crystal; symmetry; functional; remark; result; experiment
normal spinel Mg2TiO4; -; r2SCAN; -; "electronic permittivity 3.56; ionic permittivity 6.01; refractive index 1.89; birefringence 0.000; reflectance below the gap 0.094; electronic polarisability 8.08 Å³ per formula unit"; refractive index 1.959 (cubic, at 589 nm)
CdO; Fm-3m; PBE0; -; electronic permittivity 5.13; electronic permittivity 5.4
Mg2CdS3; Fdd2; r2SCAN; -; "electronic permittivity 4.25; ionic permittivity 2.81; refractive index 2.06; birefringence 0.003; reflectance below the gap 0.120; electronic polarisability 17.5 Å³ per formula unit"; -
BaLaScZrO6; Pc; r2SCAN; -; "electronic permittivity 4.56; lowest optical vibration at Γ 81 cm⁻¹; highest vibration at Γ, with the longitudinal shift 762 cm⁻¹; mean frequency of the polar vibrations 155 cm⁻¹"; -
SrGeO3; P2_12_12_1; HSE06; -; "electronic permittivity 2.93; refractive index 1.71; birefringence 0.012; reflectance below the gap 0.069; electronic polarisability 7.01 Å³ per formula unit"; -
AgZnVO4; I-4; r2SCAN; -; "electronic permittivity 3.90; ionic permittivity 4.12; refractive index 1.97; birefringence 0.095; reflectance below the gap 0.107; electronic polarisability 12.5 Å³ per formula unit"; -
KFe(HPO3)2; P6_3mc; r2SCAN+U and HSE06; -; "electronic permittivity 2.82; ionic permittivity 5.06; refractive index 1.68; birefringence 0.146; reflectance below the gap 0.064; electronic polarisability 13.6 Å³ per formula unit"; -
Fe4O3F5; Cmcm; r2SCAN+U and HSE06; -; "electronic permittivity 4.20; ionic permittivity 9.59; refractive index 2.05; birefringence 0.513; reflectance below the gap 0.118; electronic polarisability 16.6 Å³ per formula unit"; -
NaLiSi2O5·2H2O; C2/c; r2SCAN; -; "electronic permittivity 2.33; ionic permittivity 2.91; refractive index 1.53; birefringence 0.004; reflectance below the gap 0.043; electronic polarisability 10.9 Å³ per formula unit"; refractive index 1.516 (silinaite, at 589 nm, middle principal value)
BaWO3F2; P2_1; HSE06; -; "electronic permittivity 2.88; lowest optical vibration at Γ 56 cm⁻¹; highest vibration at Γ, with the longitudinal shift 1002 cm⁻¹"; -
BiSb3Se6; P2_1/m; r2SCAN and r2SCAN+rVV10; -; "electronic permittivity 15.7; ionic permittivity 63.2; refractive index 3.96; birefringence 0.798; reflectance below the gap 0.356; electronic polarisability 56.3 Å³ per formula unit"; -
ScInO3; P6_3/mmc; r2SCAN; -; "electronic permittivity 4.25; ionic permittivity 11.1; refractive index 2.06; birefringence 0.036; reflectance below the gap 0.120; electronic polarisability 7.94 Å³ per formula unit"; -
pyrochlore Yb2Sn2O7; -; HSE06; -; "electronic permittivity 3.88; refractive index 1.97; birefringence 0.000; reflectance below the gap 0.107; electronic polarisability 16.1 Å³ per formula unit"; -
La3YZr4O14; R-3m; r2SCAN; has imaginary modes; "electronic permittivity 4.44; refractive index 2.11; birefringence 0.002; reflectance below the gap 0.127; electronic polarisability 39.4 Å³ per formula unit; highest polar longitudinal frequency 668 cm-1"; -
Ti2V4O9; P-3c1; r2SCAN+U and HSE06; -; "electronic permittivity 9.17; ionic permittivity 13.3; refractive index 3.03; birefringence 1.115; reflectance below the gap 0.254; electronic polarisability 27.0 Å³ per formula unit"; -
La3WO6(BO3); P6_3; HSE06; -; "electronic permittivity 3.95; refractive index 1.99; birefringence 0.021; reflectance below the gap 0.109; electronic polarisability 22.5 Å³ per formula unit"; -
TiSn4O10; P-1; r2SCAN; -; "electronic permittivity 4.54; ionic permittivity 13.1; refractive index 2.13; birefringence 0.148; reflectance below the gap 0.130; electronic polarisability 22.8 Å³ per formula unit"; -
YAgCr2O8; I-4; r2SCAN; -; "electronic permittivity 5.70; ionic permittivity 8.83; refractive index 2.39; birefringence 0.095; reflectance below the gap 0.168; electronic polarisability 21.0 Å³ per formula unit"; -
BaSm2Se4; Pnma; HSE06; -; "electronic permittivity 6.11; refractive index 2.47; birefringence 0.072; reflectance below the gap 0.180; electronic polarisability 31.3 Å³ per formula unit"; -
La3OsO7; Cmcm; r2SCAN and HSE06; -; "electronic permittivity 4.88; ionic permittivity 31.1; refractive index 2.21; birefringence 0.105; reflectance below the gap 0.142; electronic polarisability 21.6 Å³ per formula unit"; -
Pb6(BAs4O16)(AsO4); P-4; r2SCAN; -; "electronic permittivity 3.80; refractive index 1.95; birefringence 0.009; reflectance below the gap 0.103; electronic polarisability 58.6 Å³ per formula unit; highest polar longitudinal frequency 1009 cm-1"; -
Li3(N2H4)(BH4)3; P2_1; r2SCAN; has imaginary modes; "electronic permittivity 2.42; refractive index 1.56; birefringence 0.020; reflectance below the gap 0.047; electronic polarisability 15.1 Å³ per formula unit; highest polar longitudinal frequency 3495 cm-1"; -
α-V2O5; Pmmn; r2SCAN and r2SCAN+rVV10; -; "electronic permittivity 5.26; ionic permittivity 12.9; refractive index 2.29; birefringence 0.508; reflectance below the gap 0.154; electronic polarisability 12.1 Å³ per formula unit"; electronic permittivity 4, refractive index 2.42
Na3ScF6; P2_1/c; r2SCAN; -; "electronic permittivity 1.98; refractive index 1.41; birefringence 0.008; reflectance below the gap 0.029; electronic polarisability 7.60 Å³ per formula unit; highest polar longitudinal frequency 590 cm-1"; refractive index 1.368 (β, at 589 nm, in the basal plane)
C8H22Al2F2N2O8P2; P-1; r2SCAN and r2SCAN+rVV10; -; "electronic permittivity 2.27; ionic permittivity 1.60; refractive index 1.51; birefringence 0.013; reflectance below the gap 0.041; electronic polarisability 29.9 Å³ per formula unit"; -
2-MnP4; P-1; r2SCAN; -; "electronic permittivity 16.8; ionic permittivity 4.86; refractive index 4.10; birefringence 0.111; reflectance below the gap 0.370; electronic polarisability 14.6 Å³ per formula unit"; -
K2AuP; Cmcm; HSE06; -; "electronic permittivity 5.98; refractive index 2.44; birefringence 0.721; reflectance below the gap 0.176; electronic polarisability 16.2 Å³ per formula unit"; -
FeInF6; R-3; HSE06; -; "electronic permittivity 2.33; refractive index 1.53; birefringence 0.019; reflectance below the gap 0.043; electronic polarisability 7.97 Å³ per formula unit"; -
CsNdO2; P63/mmc; HSE06; -; "electronic permittivity 3.70; refractive index 1.92; birefringence 0.070; reflectance below the gap 0.100; electronic polarisability 9.17 Å³ per formula unit"; -
AgMn(SeO4)2; C2/m; r2SCAN and HSE06; has imaginary modes; "electronic permittivity 3.59; refractive index 1.89; birefringence 0.093; reflectance below the gap 0.095; electronic polarisability 17.8 Å³ per formula unit; highest polar longitudinal frequency 949 cm-1"; -
ZnCrRhO4; Imma; HSE06; -; "electronic permittivity 4.99; refractive index 2.23; birefringence 0.111; reflectance below the gap 0.145; electronic polarisability 10.2 Å³ per formula unit"; -
BaMn2V2O8; R-3; HSE06; -; "electronic permittivity 4.09; refractive index 2.02; birefringence 0.073; reflectance below the gap 0.114; electronic polarisability 21.0 Å³ per formula unit"; -